First-principles data

With r²SCAN+rVV10, we obtain for intermetallic CrPt<sub>12</sub>Zn<sub>3</sub> in P4/mmm a density of states within about 0.4 eV of the Fermi level of 0.781 states/eV per atom, a spin polarisation near the Fermi level of 13.42 % and a largest spin moment on one atom of 2.959 μB. With r²SCAN+rVV10, we obtain for Ba2InN in Cmcm a states at the Fermi level of 0.42 per eV per atom. Calculations on Sc2NiZn in P4/mmm with r2SCAN meta-GGA yield a field gradient Vzz (Sc) of 0.05 ×10²¹ V/m², a field gradient's asymmetry (Sc) of 0.00, a quadrupole coupling size (Sc) of 0.247 MHz, a highest NQR line (Sc) of 0.053 MHz, a field gradient Vzz (Ni) of -0.40 ×10²¹ V/m² and a field gradient's asymmetry (Ni) of 0.00. With evGW0@PBEsol, we obtain for V<sub>2</sub>MoO<sub>8</sub> (vanadium molybdenum oxide) in Cmm2 ((010) plane strained biaxially by +2%) a calculated band gap of 2.57 eV. With r2SCAN meta-GGA, we obtain for Y3RhIr2Ga2Sn in Amm2 (remark: metallic, and in good metals electrons carry most of the heat) a bulk over shear modulus of 3.50, a longitudinal sound speed of 4.25 km/s, a transverse sound speed of 1.93 km/s, a mean sound speed of 2.18 km/s, a Debye temperature of 241 K and a minimum lattice thermal conductivity of 0.62 W/(m K). With PBEsol+SOC, we obtain for URb2Br6 in Fm-3m ((001)-plane biaxial strain: +4.5%, cell clamped out of plane) a net moment of 0.18 μB per atom. With HSE06 hybrid DFT, we obtain for Ac<sub>4</sub>Ni<sub>4</sub>Hf<sub>3</sub>Sn<sub>4</sub>F<sub>8</sub> in P3m1 an energy of formation of -2.35 eV per atom. Calculations on AcBeZrN<sub>3</sub> (actinium beryllium zirconium nitride) in P2<sub>1</sub>/m with r2SCAN meta-GGA yield a calculated least direct gap with spin-orbit coupling of 0.80 eV. Calculations on the (10-11) surface of Zr6O in P-31m with r2SCAN meta-GGA yield a surface energy of 2.00 J/m². Calculations on Va<sub>O</sub> in Li<sub>5</sub>TaO<sub>5</sub> (lithium tantalum oxide) in C2/m (Wyck. 4i, x/a = 0.16, y/b = 0, z/c = 0.82) with r²SCAN with HSE06 band edges yield a zero phonon line (hole capture at charge +1) of 3.75 eV, a relaxation energy (hole capture at charge +1) of 1.28 eV, a mean phonon energy (hole capture at charge +1) of 66 meV, a lower bound on the Huang Rhys factor (hole capture at charge +1) of 19.6, a classical barrier to nonradiative capture (hole capture at charge +1) of 1.18 eV and an emission peak if radiative (hole capture at charge +1) of 2.47 eV. With r2SCAN meta-GGA, we obtain for Au8Sn3Bi3 in C2/m a mean Bader basin volume (Au) of 23.7 Å³, a mean Bader basin volume (Sn) of 21.9 Å³ and a mean Bader basin volume (Bi) of 26.0 Å³. With r²SCAN with spin–orbit coupling, we obtain for holes in AgP3S6 in P2/c a Seebeck coefficient at 900 K (doping 1e+18 per cm³) of 768 μV/K, a Seebeck coefficient at 900 K (doping 1e+19 per cm³) of 570 μV/K, a Seebeck coefficient at 900 K (doping 1e+20 per cm³) of 372 μV/K and a Seebeck coefficient at 900 K (doping 1e+21 per cm³) of 179 μV/K. With optPBE-vdW, we obtain for intermetallic CePdGa<sub>6</sub> in P4/mmm a spin polarisation near the Fermi level of 63.31 % and a largest spin moment on one atom of 0.750 μB. With r2SCAN meta-GGA, we obtain for Ce3AsS5Cl2 in Cc a mean Bader charge (Ce) of 1.96 e, a mean Bader charge (As) of 0.81 e, a mean Bader charge (S) of -1.04 e and a mean Bader charge (Cl) of -0.75 e. With r2SCAN meta-GGA, we obtain for Pb<sub>2</sub>STe in Pmc2<sub>1</sub> a calculated smallest direct gap of 0.360 eV. With r2SCAN meta-GGA, we obtain for double perovskite Sr<sub>2</sub>LuBiO<sub>6</sub> a strongest infrared line of 259 cm-1, a strongest infrared line's intensity of 1043 km/mol, a total infrared intensity of 7590 km/mol and a highest polar longitudinal frequency of 641 cm-1. With SOGGA, we obtain for InGa3P3Sb in P3m1 (at 1 GPa) a lowest optical phonon at the zone centre (negative if imaginary) of 38.91 cm⁻¹. Calculations on WZnGa2 in I-4m2 with BEEF-vdW yield a Poisson's ratio (Hill average) of 0.240, a longitudinal speed of sound in a polycrystal of 4.950 km/s, a transverse speed of sound in a polycrystal of 2.895 km/s and an elastic Debye temperature of 386.0 K. With r2SCAN meta-GGA, we obtain for Sr<sub>3</sub>UO<sub>2</sub>(TeO<sub>3</sub>)<sub>4</sub> in C2/c a volume of 17.6 Å³ per atom. When it is measured, the volume is 17.24 Å³/atom (193 K, diffraction). Calculations on BaZnO<sub>2</sub> (barium zincate) in Cmcm (at T = 600 K) with r2SCAN meta-GGA yield a lattice thermal conductivity of 2.4 W/(m K), an isotopically pure lattice thermal conductivity of 2.4 W/(m K), a lattice thermal conductivity in 100 nm grains of 1.9 W/(m K), a lattice thermal diffusivity of 0.92 mm²/s, an isochoric heat capacity of 2.57 MJ/(m³ K) and a heat capacity weighted anharmonic linewidth percent of frequency of 7.5. With r2SCAN meta-GGA, we obtain for Ti<sub>3</sub>Si (titanium silicide) in Pnma a largest atomic moment of 0.48 μB, a magnetisation of 0.00 T, a size of the spin polarisation at Fermi level of 0.00 % and a lead of parallel spins over the best other order of -7 meV per magnetic atom. Calculations on a native vanadium interstitial in Cu<sub>3</sub>VSe<sub>4</sub> (copper vanadium selenide) in P-43m with r²SCAN with HSE06 band edges (remark: further charges may be stable) yield a transition level above valence band (+2/+1) of 0.52 eV, a transition level below conduction band (+2/+1) of 1.21 eV, a transition level above valence band (+1/0) of 0.99 eV, a transition level below conduction band (+1/0) of 0.74 eV, a transition level above valence band (0/-1) of 1.32 eV and a transition level below conduction band (0/-1) of 0.42 eV. With r²SCAN+rVV10, we obtain for AgCd<sub>2</sub>InS<sub>4</sub> (silver cadmium indium sulfide) in Cm (at T = 300 K) a lattice thermal conductivity of 1.1 W/(m K), an isotopically pure lattice thermal conductivity of 1.1 W/(m K), a lattice thermal conductivity in 100 nm grains of 0.94 W/(m K), a lattice thermal diffusivity of 0.71 mm²/s, an isochoric heat capacity of 1.56 MJ/(m³ K) and a heat capacity weighted anharmonic linewidth percent of frequency of 3.3. With r²SCAN+SOC, we obtain for Ca<sub>4</sub>Sb<sub>2</sub>N in I4/mmm (remark: doubtful: it includes the strain energy of another functional's geometry) an energy of formation of -1.19 eV per atom.